Computed values

Q: What does DSH give for calcium hexafluorosilicate [Fm-3m, cubic]?
A: The calculated widest DOS gap near the Fermi level E_F is 14.70 eV and the calculated E_LUMO − E_HOMO is 14.70 eV.

Task: estimate the HSE06 result for a lithium-on-copper substitution in a sheet of copper germanate (substitution level 1/6) (remark: doubtful).
Answer: calculated widest DOS gap near the Fermi level E_F 1.771 eV

Q: What does rMS-RPBEl give for Sr3Ga3Ge2TaO14 [P321, trigonal]?
A: The calculated widest DOS gap near the Fermi level E_F is 4.012 eV and the calculated E_LUMO − E_HOMO is 4.012 eV.

Q: What does r²SCAN+rVV10 give for a phosphorus-on-tellurium substitution in Rb4HfTe4 [I-42m, tetragonal] (substitution level 1/16)?
A: The calculated widest DOS gap near the Fermi level E_F is 1.731 eV and the calculated E_LUMO − E_HOMO is 0.558 eV.

Q: What does r²SCAN give for TlGe3SbTe5 [Cm, monoclinic]?
A: The calculated widest DOS gap near the Fermi level E_F is 0.577 eV and the calculated E_LUMO − E_HOMO is 0.577 eV.

Q: What does DSH give for K6Pt3Ge2C16N18 [C2/m, monoclinic] (middle dopant–dopant configuration)?
A: The calculated widest DOS gap near the Fermi level E_F is 6.080 eV and the calculated E_LUMO − E_HOMO is 6.080 eV.

Q: What does GW (G₀W₀@r²SCAN) give for a neutral oxygen vacancy (site 5 of 8) in Cd4Sn5GeO16 [P-1, triclinic] (26-atom simulation cell)?
A: The calculated widest DOS gap near the Fermi level E_F is 2.209 eV and the calculated E_LUMO − E_HOMO is 2.209 eV.

Experiment gives CuSbS2 (Pnma) a band gap of 1.5 eV (direct, p-type).
Task: estimate the optB88-vdW result for chalcostibite copper antimony disulfide.
Answer: calculated widest DOS gap near the Fermi level E_F 0.778 eV and calculated E_LUMO − E_HOMO 0.778 eV

Measurements on undoped CaMoO4 (tetragonal scheelite, I41/a) find a band gap of 4.5 eV (single crystal, optical absorption).
Q: What does r²SCANh give for W substituting for Mo in scheelite-type CaMoO4 [I41/a] (1 in 8)?
A: The calculated widest DOS gap near the Fermi level E_F is 4.679 eV and the calculated E_LUMO − E_HOMO is 4.679 eV.

Q: What does HSE06 give for a bismuth-on-tin substitution in Na2CdSnTe4 [I-4, tetragonal] (substitution level 1/4)?
A: The calculated widest DOS gap near the Fermi level E_F is 0.889 eV, the calculated E_LUMO − E_HOMO is 0.559 eV, the M_tot per cell is 1 μ_B and the largest local spin magnetic moment μ_spin is 0.150 μ_B.

Q: What does HSE12s give for In2AlP2As [Cm, monoclinic]?
A: The calculated widest DOS gap near the Fermi level E_F is 1.836 eV and the calculated E_LUMO − E_HOMO is 1.836 eV.

Task: estimate the HSE06 result for KAg3CdC6N6 [P312, trigonal].
Answer: calculated widest DOS gap near the Fermi level E_F 3.448 eV and calculated E_LUMO − E_HOMO 3.448 eV